rhombohedral TaRh3 (R-3m)
functional: PBEsol+DMFT
coefficient of the T-linear term in the electronic heat capacity: 5.296 mJ/(mol K²)

tetragonal Ru2CoAl2 (I4/mmm)
functional: PBEsol+DMFT
coefficient of the T-linear term in the electronic heat capacity: 58.15 mJ/(mol K²)

double perovskite Sr2GdIrO6
functional: r²SCAN
E_above_hull: 0.0 meV per atom
atomisation energy per atom: 5.74 eV/atom
total DOS at the Fermi energy: 0.31 per eV per atom
unrenormalized Sommerfeld coefficient γ_0: 7.4 mJ/(mol K²)
density: 7.38 g/cm³
formation energy E_f calculated with spin–orbit coupling (SOC): -2.576 eV/atom

rhombohedral Ag6GeF12 (R-3)
functional: r²SCAN
vibrational entropy at 50 K: 112 J/(mol K)
vibrational entropy at 100 K: 262 J/(mol K)
vibrational entropy at 200 K: 492 J/(mol K)
vibrational entropy at 298 K: 654 J/(mol K)
vibrational entropy at 600 K: 965 J/(mol K)
vibrational entropy at 1000 K: 1203 J/(mol K)

tetragonal YNi3Si (P4mm)
functional: r²SCAN
E_above_hull: 62 meV per atom
atomisation energy per atom: 5.12 eV/atom
total DOS at the Fermi energy: 0.68 per eV per atom
unrenormalized Sommerfeld coefficient γ_0: 8.05 mJ/(mol K²)
density: 6.74 g/cm³

Co2Pt (Cmcm), -1.2% uniaxial strain along [100]
functional: PBEsol+DMFT
coefficient of the T-linear term in the electronic heat capacity: 51.45 mJ/(mol K²)

CoNi2, (001) film, about 12 Å thick ({111} on the underlying cubic axes)
functional: PBEsol+DMFT
coefficient of the T-linear term in the electronic heat capacity: 83.67 mJ/(mol K²)

NbNiRhCu (I-4m2)
functional: r²SCAN
E_above_hull: 0.0 meV per atom
atomisation energy per atom: 5.41 eV/atom
total DOS at the Fermi energy: 0.47 per eV per atom
unrenormalized Sommerfeld coefficient γ_0: 4.40 mJ/(mol K²)
density: 9.93 g/cm³

GaAlAs2 (P2/m)
functional: GGA-PBEsol
min. optical phonon freq. at Γ (imag. as negative): 48.09 cm^-1
average linear thermal expansion coefficient at room temperature: 5.589 ppm/K
thermodynamic Grüneisen parameter γ_th at room temperature: 0.671
heat capacity at room temperature under constant pressure: 91.52 J/(mol K)
entropy S at T = 298.15 K: 124.08 J/(mol K)

trigonal Ta3CrGa2C2 (P3m1)
functional: r²SCAN
E_above_hull: 65 meV per atom
atomisation energy per atom: 6.48 eV/atom
total DOS at the Fermi energy: 0.36 per eV per atom
unrenormalized Sommerfeld coefficient γ_0: 6.72 mJ/(mol K²)
density: 11.49 g/cm³
formation energy E_f calculated with spin–orbit coupling (SOC): -0.449 eV/atom

trigonal SrIn2Sn2 (P-3m1)
functional: r²SCAN
E_above_hull: 8 meV per atom
atomisation energy per atom: 3.00 eV/atom
total DOS at the Fermi energy: 0.19 per eV per atom
unrenormalized Sommerfeld coefficient γ_0: 2.20 mJ/(mol K²)
density: 5.82 g/cm³
formation energy E_f calculated with spin–orbit coupling (SOC): -0.384 eV/atom

ScRhAl2 (Pnma)
functional: r²SCAN
E_above_hull: 48 meV per atom
atomisation energy per atom: 5.03 eV/atom
total DOS at the Fermi energy: 0.33 per eV per atom
unrenormalized Sommerfeld coefficient γ_0: 3.08 mJ/(mol K²)
density: 4.93 g/cm³

orthorhombic RuPdGa2 (Cmmm)
functional: PBEsol+DMFT
coefficient of the T-linear term in the electronic heat capacity: 2.340 mJ/(mol K²)

tetragonal LaPdAuGe2 (P4/nmm)
functional: r²SCAN
E_above_hull: 0.0 meV per atom
atomisation energy per atom: 4.63 eV/atom
total DOS at the Fermi energy: 0.36 per eV per atom
unrenormalized Sommerfeld coefficient γ_0: 4.30 mJ/(mol K²)
density: 9.69 g/cm³
formation energy E_f calculated with spin–orbit coupling (SOC): -0.797 eV/atom

CaSi2B2O8 (P-1)
functional: r²SCAN
C_v(50 K): 10 J/(mol K)
C_v(100 K): 43 J/(mol K)
C_v(200 K): 121 J/(mol K)
C_v(298 K): 182 J/(mol K)
C_v(600 K): 270 J/(mol K)
C_v(1000 K): 303 J/(mol K)

orthorhombic MoIr2Zn2 (Cmmm)
functional: r²SCAN
E_above_hull: 73 meV per atom
atomisation energy per atom: 4.81 eV/atom
total DOS at the Fermi energy: 0.44 per eV per atom
unrenormalized Sommerfeld coefficient γ_0: 5.15 mJ/(mol K²)
density: 13.72 g/cm³
formation energy E_f calculated with spin–orbit coupling (SOC): -0.239 eV/atom

tetragonal MnPt2Zn (P4/mmm)
functional: r²SCAN
E_above_hull: 23 meV per atom
atomisation energy per atom: 4.69 eV/atom
total DOS at the Fermi energy: 0.26 per eV per atom
unrenormalized Sommerfeld coefficient γ_0: 2.48 mJ/(mol K²)
density: 14.59 g/cm³
formation energy E_f calculated with spin–orbit coupling (SOC): -0.647 eV/atom

amorphous Ti0.66W0.22Nb0.12O2.28
functional: r2SCAN+rVV10
remark: a learned potential made the glass
lattice vibrational entropy at room temperature: 2.23 k_B per atom
zero point energy E_ZP: 74.5 meV per atom

BaMoSe3 (P63/mmc), at 4 GPa
functional: PBEsol+DMFT
coefficient of the T-linear term in the electronic heat capacity: 53.95 mJ/(mol K²)

orthorhombic MgRuSi2 (Cmcm)
functional: r²SCAN
E_above_hull: 55 meV per atom
atomisation energy per atom: 4.75 eV/atom
total DOS at the Fermi energy: 0.16 per eV per atom
unrenormalized Sommerfeld coefficient γ_0: 1.48 mJ/(mol K²)
density: 5.19 g/cm³

amorphous Ge0.32Se0.63S0.05
functional: r2SCAN+rVV10
remark: a learned potential made the glass
lattice vibrational entropy at room temperature: 4.67 k_B per atom
zero point energy E_ZP: 29.9 meV per atom

hexagonal LaCo3Sn2 (P63/mmc)
functional: r²SCAN
E_above_hull: 184 meV per atom
atomisation energy per atom: 4.28 eV/atom
total DOS at the Fermi energy: 0.76 per eV per atom
unrenormalized Sommerfeld coefficient γ_0: 10.74 mJ/(mol K²)
density: 7.82 g/cm³
formation energy E_f calculated with spin–orbit coupling (SOC): -0.180 eV/atom

rhombohedral LaFeSi2 (R-3m)
functional: PBEsol+DMFT
coefficient of the T-linear term in the electronic heat capacity: 11.340 mJ/(mol K²)

hexagonal La3BeAlS7 (P63)
functional: r²SCAN
vibrational entropy at 50 K: 35 J/(mol K)
vibrational entropy at 100 K: 109 J/(mol K)
vibrational entropy at 200 K: 247 J/(mol K)
vibrational entropy at 298 K: 348 J/(mol K)
vibrational entropy at 600 K: 545 J/(mol K)
vibrational entropy at 1000 K: 695 J/(mol K)

tetragonal TiPdCuAu (I-4m2)
functional: r²SCAN
E_above_hull: 84 meV per atom
atomisation energy per atom: 4.41 eV/atom
total DOS at the Fermi energy: 0.50 per eV per atom
unrenormalized Sommerfeld coefficient γ_0: 4.68 mJ/(mol K²)
density: 11.63 g/cm³
formation energy E_f calculated with spin–orbit coupling (SOC): -0.405 eV/atom

amorphous Nb0.72Ge0.14Zr0.14O2.36
functional: r2SCAN+rVV10
remark: a learned potential made the glass
lattice vibrational entropy at room temperature: 2.35 k_B per atom
zero point energy E_ZP: 72.2 meV per atom

trigonal Pt2Co5Ni3 (P3m1)
functional: PBEsol+DMFT
coefficient of the T-linear term in the electronic heat capacity: 203.2 mJ/(mol K²)

monoclinic LaTaO4 (lanthanum tantalate) (C2/c)
functional: first-order quasi-harmonic phonons in HSE06 (with r2SCAN's k-mesh correction)
HSE06 direction-averaged linear CTE at room temperature: 10.4 ppm/K
HSE06-calculated mean Grüneisen constant at room temperature: 1.74
(∂P/∂T)_V at room temperature (HSE06): 4.04 MPa/K
Reuss bound on the bulk modulus at room temperature calculated with the HSE06 hybrid functional: 121.9 GPa
constant-pressure heat capacity C_p at room temperature (HSE06): 118.2 J/(mol K)
quasi-harmonic atomic volume at room temperature (HSE06): 13.92 Å³ per atom
experiment: LaTaO4 (Cmc21): volume = 13.72 Å³/atom (diffraction); LaTaO4 (layered perovskite): linear thermal expansion coefficient = 5.33 10⁻⁶/K (dilatometry)

CaLa12Y3 (P4/mmm)
functional: r²SCAN
atomisation energy per atom: 3.86 eV/atom
total DOS at the Fermi energy: 0.68 per eV per atom
unrenormalized Sommerfeld coefficient γ_0: 25.6 mJ/(mol K²)
density: 5.35 g/cm³

vasilite (Pd16S7)
functional: r²SCAN
C_v(50 K): 186 J/(mol K)
C_v(100 K): 356 J/(mol K)
C_v(200 K): 490 J/(mol K)
C_v(298 K): 531 J/(mol K)
C_v(600 K): 564 J/(mol K)
C_v(1000 K): 570 J/(mol K)

rhombohedral Ga2BiAs (R3m)
functional: r2SCAN+rVV10
E_above_hull: 79 meV per atom
atomisation energy per atom: 3.06 eV/atom
total DOS at the Fermi energy: 0.07 per eV per atom
unrenormalized Sommerfeld coefficient γ_0: 0.60 mJ/(mol K²)
density: 6.54 g/cm³
formation energy E_f calculated with spin–orbit coupling (SOC): -0.128 eV/atom

hcp Ba (P63/mmc), started as hcp
functional: PET-OMAD-S (machine-learned potential)
min. optical phonon freq. at Γ (imag. as negative): 26.26 cm^-1
average linear thermal expansion coefficient at room temperature: 22.24 ppm/K
linear thermal expansivity normal to the c-axis at room temperature: 24.55 ppm/K
linear thermal expansion coefficient parallel to the c axis at room temperature: 17.61 ppm/K
thermodynamic Grüneisen parameter γ_th at room temperature: 0.624
heat capacity at room temperature under constant pressure: 25.14 J/(mol K)
experiment: heat capacity = 26.4 J/(mol K) (II, 298 K); Ba (Im-3m): linear thermal expansion coefficient = 20.6 10⁻⁶/K (298 K, CRC Handbook value), linear thermal expansion coefficient = 18.1 10⁻⁶/K (273 to 373 K); Ba (bcc, Im-3m): Grüneisen parameter = 0.9